Simulation summary

formula, symmetry, system, theory, remark, result, experiment
SnPd₉Hf₂, "P4/mmm, tetragonal", -, r2SCAN meta-GGA, -, absorption cross section per unit volume of a small sphere in water from 400 to 700 nm 9.0 μm²/μm³; absorption cross section per unit volume of a small sphere in water from 700 to 1350 nm 2.6 μm²/μm³, -
rhombohedral lanthanum aluminium oxide, -, under uniaxial strain of +2% in the [112̄0] direction, r2SCAN meta-GGA, -, "lowest ω_opt(Γ) (< 0 if imaginary) 52.88 cm^-1; κl,avg (300 K) 10.40 W m⁻¹ K⁻¹; lattice thermal conductivity perpendicular to the c axis at 300 K 10.27 W m⁻¹ K⁻¹; lattice thermal conductivity κL along c at 300 K 10.66 W m⁻¹ K⁻¹; isotropic average of the lattice thermal conductivity tensor at 300 K in the absence of isotopic disorder 10.40 W m⁻¹ K⁻¹", "unstrained LaAlO3 (R-3c): thermal conductivity = 9 W/(m K) (295 K), thermal conductivity = 0.32 W/(cm K) (single crystal, substrate at superconducting YBCO bolometer operating temperature), thermal conductivity = 11.5 W/(m K) (295 K, dc heated bar)"
Li2CdSnS4, I-42m, -, r2SCAN meta-GGA, -, harmonic average of the effective mass of holes over crystal directions 0.658 mₑ, -
Mg₄SSe₂Te, "P4̄m2, tetragonal", under uniaxial strain of +0.8% in the [110] direction, r2SCAN meta-GGA, -, lowest ω_opt(Γ) (< 0 if imaginary) 54.65 cm^-1; direction-averaged optical dielectric constant 4.378; directionally averaged long-wavelength refractive index 2.092, -
Au₃Ag₂Mg₄, "C2/m, monoclinic", -, r2SCAN meta-GGA, -, Mg–Au nearest-neighbor distance 2.77 angstrom; Mg–Ag nearest-neighbor distance 2.79 angstrom, -
Ir₂Rh, "Pnma, orthorhombic", -, HSE06 hybrid DFT, -, mass per unit volume 19.54 g/cm³; energy above the convex hull of competing phases 8 meV atom⁻¹, -
SrK₁₀Si₁₂, "I4̄3m, cubic", -, r2SCAN meta-GGA, -, E above hull 104 meV atom⁻¹; cohesion energy 2.96 eV/atom; mass per unit volume 1.99 g/cm³, -
ZnNi₃Ta₂, "P6₃/mmc, hexagonal", -, r2SCAN meta-GGA, -, DOS at EF with SOC 0.78 per eV per atom; cohesive energy with SOC 5.25 eV/atom, -
MnFe2F6, P42/mnm, -, r2SCAN+U, -, effective mass of electrons in the (001) plane 0.55 mₑ; electron effective mass me* along the c direction 0.49 mₑ, -
TaHfRu6, P4/mmm, -, DFT (PBEsol), -, lowest ω_opt(Γ) (< 0 if imaginary) 92.19 cm^-1; basal-plane ρe-ph at 300 K 20.40 μΩ·cm; c-axis resistivity due to electron-phonon scattering at 300 K 23.82 μΩ·cm; e-ph coupling constant 1.014; electronic mean free path at T = 300 K 3.104 nm, -
CdHfP₂O₈, "C2/m, monoclinic", -, r2SCAN meta-GGA, -, ⟨V_Bader⟩(Cd) 15.4 Å³; ⟨V_Bader⟩(Hf) 9.9 Å³; ⟨V_Bader⟩(P) 2.8 Å³; ⟨V_Bader⟩(O) 15.5 Å³, -
molybdenum(IV) telluride, "P6̄m2, hexagonal", "I-for-Te substitution (I_Te), 2h position, fractional coordinates 1/3, 2/3, 0.08", r2SCAN+rVV10 with HSE06 band edges, -, donor level (0/+1) above Ev 1.05 eV; donor level (0/+1) below Ec 0.23 eV; acceptor level (-1/0) above Ev 1.24 eV; acceptor level (-1/0) below Ec 0.04 eV, -
Sc7Rh2S2, Imm2, -, r2SCAN meta-GGA, -, imaginary part of the interband dielectric function at 0.5 eV 58; imaginary part of the interband dielectric function at 0.75 eV 45; imaginary part of the interband dielectric function at 1 eV 35; imaginary part of the interband dielectric function at 1.25 eV 28; imaginary part of the interband dielectric function at 1.5 eV 20; imaginary part of the interband dielectric function at 2 eV 12, -
C₂₀H₁₄Cl₂N₂, "P1̄, triclinic", -, r2SCAN+rVV10, -, energy separation ΔE to the next valence band 0.00 eV, -
V₄Bi₃YO₁₆, "C222, orthorhombic", holes in the valence band, r2SCAN+SOC, -, thermopower S with 1e+18 carriers/cm³ at 900 K 743 μV/K; thermopower S with 1e+19 carriers/cm³ at 900 K 545 μV/K; thermopower S with 1e+20 carriers/cm³ at 900 K 347 μV/K; thermopower S with 1e+21 carriers/cm³ at 900 K 149 μV/K, -
U2O2Cl5, Cmmm, "(100) surface, ending in 2 Cl over U2O2Cl", r2SCAN meta-GGA, -, E_surf 0.13 J/m^2, -
GeSiCl, P-3m1, -, HSE06 hybrid DFT, -, calculated VBM–CBM gap 1.78 eV, -
ZrInNiSe₃, "Cmcm, orthorhombic", -, r2SCAN meta-GGA, -, Ni 3d contribution to N(EF) in states per eV per Ni atom 1.12; In 5s contribution to N(EF) in states per eV per In atom 0.067; In 5p contribution to N(EF) in states per eV per In atom 0.034; Zr 4d contribution to N(EF) in states per eV per Zr atom 0.20; Se 4p contribution to N(EF) in states per eV per Se atom 0.20, -
Mg₂Ge₂PBi₂As, "C2, monoclinic", -, MACE-MPA-0+D3(BJ) (machine-learned potential), doubtful: it relaxed to a cell whose proportions differ from the given one's by over 8%, bulk modulus 43 GPa, -
Sc₅RbTe₈, "C2/m, monoclinic", 600 K, r2SCAN+rVV10, -, phonon frequency below which 50% of the heat is carried for a grain size of 100 nm 49 cm^-1; phonon frequency below which 90% of the heat is carried for a grain size of 100 nm 197 cm^-1, -
InScNa₂Cl₆, "R3, rhombohedral", "ordering with R3 symmetry, 50% of pairs unlike", r2SCAN meta-GGA, doubtful, electron effective mass m* 6.46 mₑ, -
HoCsSiS₄, "P2₁2₁2₁, orthorhombic", -, r2SCAN+rVV10 and r2SCAN, -, electron polaron coupling constant α 4.29; stabilisation energy of the electron polaron 111 meV; Frohlich coupling strength for holes 4.41; stabilisation energy of the hole polaron 115 meV; average energy of the polar longitudinal-optic modes 25 meV, -
Sn₃CdCs₂Se₈, "P2₁2₁2₁, orthorhombic", "Al-for-Sn substitution (Al_Sn), under growth conditions most conducive to the defect, on the 4a site at (0.23, 0.43, 0.98)", r2SCAN+rVV10 with HSE06 band edges, further charges may be stable, formation energy (EF = Eg/2) 0.50 eV, -
InP(110)/LaCuOS(102) stack, -, -, r2SCAN+rVV10, -, work of separation per unit area 0.91 J/m^2; d_min (film–substrate) 2.20 angstrom; interface dipole Δ 1.02 eV, -
α-tin(II) oxide, "P4/nmm, tetragonal", -, r2SCAN meta-GGA, -, lattice parameter a 3.808 angstrom; c 4.938 angstrom, "a = 3.804, c = 4.826 Å (tetragonal PbO (B10) type)"
Mg2VO3, P-3m1, temperature: 300, r2SCAN meta-GGA, -, "τ_4ph⁻¹/τ_tot⁻¹ for heat-carrying modes (r2SCAN-BTE, T = 300 K) 10.2 %; phonon mean free path at which the normalized cumulative κL reaches 0.5 (BTE with r2SCAN, T = 300 K) 27.4 nm; r2SCAN isotope effect P = (κ_pure − κ_nat)/κ_nat on the lattice thermal conductivity at 300 K 8.1 %", -
Ca2CrN3, C2/c, -, r2SCAN meta-GGA, -, largest on-site spin moment (sphere-integrated) 0.58 μB; energy change from the most favourable altermagnetic order to the most favourable competing order -28 meV per magnetic atom, -
silicon(IV) sulfide, "I4/mcm, tetragonal", -, M05, -, calculated direct band gap 4.648 eV; median optical transition energy 9.277 eV, -
InAg₂MgBa, "I4̄m2, tetragonal", -, r2SCAN meta-GGA, -, free-carrier plasma energy without interband screening 4.80 eV; minimum unscreened plasma energy over polarizations 3.68 eV; ħω of the lowest plasmon 8.17 eV; −Re(ε)/Im(ε) at a wavelength of 633 nm 1.5; solar absorptance of an opaque sample 29 %; visible light transmittance of a 10 nm film 45 %, -
GaIn3N2Sb2, Pm, -, rev-vdW-DF2, -, mass per unit volume 6.651 g/cm³; nearest-neighbor distance averaged over all atoms 2.282 angstrom; lattice parameter a 5.876 angstrom; b-axis lattice constant 3.269 angstrom; c 8.917 angstrom; cell angle beta (conventional cell) 91.56 °, -
RaPdSe₂O₆, "C2/c, monoclinic", -, r2SCAN meta-GGA, -, Se–O nearest-neighbor distance 1.68 angstrom; Pd–O nearest-neighbor distance 2.01 angstrom; Ra–O nearest-neighbor distance 2.80 angstrom, -
Zr6Sn2O, P4/mnc, -, r2SCAN meta-GGA, -, 2p orbital population per O atom (occupied states) 4.8; mean energy of the filled oxygen 2p states measured from the Fermi level -6.98 eV, -